{"compound": "V6AlAs", "space_group": "Pm-3", "method": "r²SCAN", "net magnetic moment μ [μB per atom]": 0.17}
{"compound": "Cs5Rb10Cu15SbO4(AsO4)9", "space_group": "Cm", "method": "r²SCAN", "remark": "the magnetic order is undecided", "net magnetic moment μ [μB per atom]": 0.03}
{"compound": "NiPd₄Zn", "space_group": "P4/mmm", "method": "r²SCAN", "net magnetic moment μ [μB per atom]": 0.00}
{"compound": "Sc8Fe2In", "space_group": "Imm2", "method": "r²SCAN", "net magnetic moment μ [μB per atom]": 0.00}
{"compound": "Fe₂MnSi", "space_group": "Fm3̄m", "method": "r²SCAN", "remark": "in its own antiferromagnetic order", "net magnetic moment μ [μB per atom]": 0.00, "lab value": "saturation moment per atom = 0.4625 μB (2 K, spontaneous magnetization)"}
{"compound": "AgSbTe", "space_group": "Pnma", "method": "r2SCANh", "net magnetic moment μ [μB per atom]": 0.00}
{"compound": "La6CoRu", "space_group": "R-3", "method": "r²SCAN", "net magnetic moment μ [μB per atom]": 0.00}
{"compound": "ordered In₀.₆Al₀.₄N", "space_group": "P2₁", "method": "r²SCAN", "net magnetic moment μ [μB per atom]": 0.00}
{"compound": "K₃Mg₂Cl₇", "space_group": "I4/mmm", "method": "r2SCAN+rVV10", "net magnetic moment μ [μB per atom]": 0.00}
{"compound": "ordered Mg₀.₂Cd₀.₈Te", "space_group": "I4̄", "method": "r2SCAN+rVV10", "net magnetic moment μ [μB per atom]": 0.00}
{"compound": "BaWF₇", "space_group": "P2₁/m", "method": "r2SCAN+U", "net magnetic moment μ [μB per atom]": 0.11}
{"compound": "PuAm₂O₆", "space_group": "P3̄m1", "method": "r²SCAN", "net magnetic moment μ [μB per atom]": 1.56}
{"compound": "Ca₇ZnGe₁₆O₄₀", "space_group": "P1", "method": "HSE06", "net magnetic moment μ [μB per atom]": 0.00}
{"compound": "CsPt₂S₃", "space_group": "R3̄m", "method": "optB86b-vdW", "net magnetic moment μ [μB per atom]": 0.00}
{"compound": "MnV₅O₁₂", "space_group": "Amm2", "method": "r2SCANh", "net magnetic moment μ [μB per atom]": 0.44}
{"compound": "Y₂In", "space_group": "P6₃/mmc", "method": "r²SCAN", "net magnetic moment μ [μB per atom]": 0.00}